{"compound": "La4Cd3Ga", "space_group": "R-3m, No. 166", "method": "r²SCAN", "electronic density of states near the Fermi level (within about 0.2 eV) [states/eV per atom]": 1.226}
{"compound": "IrAl8", "space_group": "I4/mmm, No. 139", "system": "at 20 GPa", "method": "HSE", "electronic density of states near the Fermi level (within about 0.2 eV) [states/eV per atom]": 0.345}
{"compound": "PtPd2Tl", "space_group": "P4/mmm, No. 123", "method": "MS2", "electronic density of states near the Fermi level (within about 0.2 eV) [states/eV per atom]": 0.855, "⟨vF⟩ [10⁵ m/s]": 3.354}
{"compound": "iridium dioxide", "space_group": "R-3m, No. 166", "method": "MN12-L", "remark": "doubtful: the average over energy may be far from the value at the Fermi level itself, and can even change the other way", "electronic density of states near the Fermi level (within about 0.2 eV) [states/eV per atom]": 0.817}
{"compound": "rock salt yttrium monosulphide", "method": "DFT-LDA", "electronic density of states near the Fermi level (within about 0.2 eV) [states/eV per atom]": 0.425, "⟨vF⟩ [10⁵ m/s]": 9.235}
{"compound": "K2NiF4-type SRO214", "system": "at 10 GPa", "method": "r²SCAN", "electronic density of states near the Fermi level (within about 0.2 eV) [states/eV per atom]": 0.443}
{"compound": "nickel ditelluride", "space_group": "Pnnm, No. 58", "method": "r²SCAN", "electronic density of states near the Fermi level (within about 0.2 eV) [states/eV per atom]": 0.573}
{"compound": "TiWRuAl3", "space_group": "Amm2, No. 38", "method": "GGA-PBEsol", "electronic density of states near the Fermi level (within about 0.2 eV) [states/eV per atom]": 0.506, "G_VRH [GPa]": 76.99, "Hill-averaged Young's modulus [GPa]": 201.2, "polarization-averaged intraband plasma energy [eV]": 2.592, "ρ0λ averaged over transport directions [10⁻¹⁶ Ω m²]": 21.90, "Poisson's ratio from the Hill-averaged bulk and shear moduli": 0.306}
{"compound": "Mg2In3", "space_group": "R-3m, No. 166", "method": "optB88-vdW", "electronic density of states near the Fermi level (within about 0.2 eV) [states/eV per atom]": 0.366}
{"compound": "Co2Pt2IrAl", "space_group": "P4mm, No. 99", "system": "on the lattice of Co2Pt2NiAl", "method": "GGA-PBEsol", "electronic density of states near the Fermi level (within about 0.2 eV) [states/eV per atom]": 1.032, "spin polarization near the Fermi level [%]": -33.40, "maximum spin magnetic moment on a single atom [μB]": 1.787}
{"compound": "A15 Mo3Pt", "space_group": "Pm-3n, No. 223", "system": "at 20 GPa", "method": "GGA-PBEsol", "electronic density of states near the Fermi level (within about 0.2 eV) [states/eV per atom]": 0.909}
{"compound": "Re3S4Se2", "space_group": "P3m1, No. 156", "method": "HLE17", "electronic density of states near the Fermi level (within about 0.2 eV) [states/eV per atom]": 0.919}
{"compound": "D019 Fe3Sn", "space_group": "P63/mmc, No. 194", "system": "+5.4% shear strain between [11-20] and [0001]", "lab value": "unstrained Fe3Sn (P63/mmc): ordered moment = 2.2 μB (for Fe, saturation magnetisation)", "method": "AM05", "electronic density of states near the Fermi level (within about 0.2 eV) [states/eV per atom]": 0.674, "spin polarization near the Fermi level [%]": -13.23, "maximum spin magnetic moment on a single atom [μB]": 2.375}
{"compound": "AgAl5", "space_group": "P1, No. 1", "system": "on the lattice of MgAl5", "method": "HSE", "remark": "doubtful", "electronic density of states near the Fermi level (within about 0.2 eV) [states/eV per atom]": 0.384}
{"compound": "Hf5NbC3", "space_group": "P31m, No. 157", "method": "r²SCAN", "electronic density of states near the Fermi level (within about 0.2 eV) [states/eV per atom]": 0.729}
{"compound": "fluorite-type PtSn2", "space_group": "Fm-3m, No. 225", "system": "+2.4% biaxial strain in the (110) plane, other dimensions held", "method": "SCAN", "electronic density of states near the Fermi level (within about 0.2 eV) [states/eV per atom]": 0.329, "⟨vF⟩ [10⁵ m/s]": 8.927}